{"formula": "Sc3Hf2Si4", "sg": "#92", "xc": "r2SCAN", "remark": "metallic, and in good metals electrons carry most of the heat", "bulk over shear modulus": 1.61, "longitudinal sound speed [km/s]": 6.00, "transverse sound speed [km/s]": 3.50, "mean sound speed [km/s]": 3.88, "Debye temperature [K]": 437, "minimum lattice thermal conductivity [W/(m K)]": 1.0}
{"formula": "bixbyite In2O3", "case": "Zn_In, site 24d at 0.28 0 0.25, in the growth that favours it most", "xc": "r2SCAN with HSE06 band edges", "formation energy with Fermi level in mid gap [eV]": 1.90}
{"formula": "C14 TaCo2", "sg": "#194", "case": "+3% uniaxial strain along [11-20]", "xc": "EAM (force field)", "volume [Å³/atom]": 13.1, "experiment": "unstrained TaCo2 (Fd-3m): volume 12.59 Å³/atom (diffraction)"}
{"formula": "Ca2ZnAsN", "sg": "#11", "case": "at 300 K", "xc": "r2SCAN", "lattice thermal conductivity [W/(m K)]": 4.1, "isotopically pure lattice thermal conductivity [W/(m K)]": 4.2, "lattice thermal conductivity in 100 nm grains [W/(m K)]": 2.6, "lattice thermal diffusivity [mm²/s]": 2.2, "isochoric heat capacity [MJ/(m³ K)]": 1.89, "heat capacity weighted anharmonic linewidth percent of frequency": 2.1}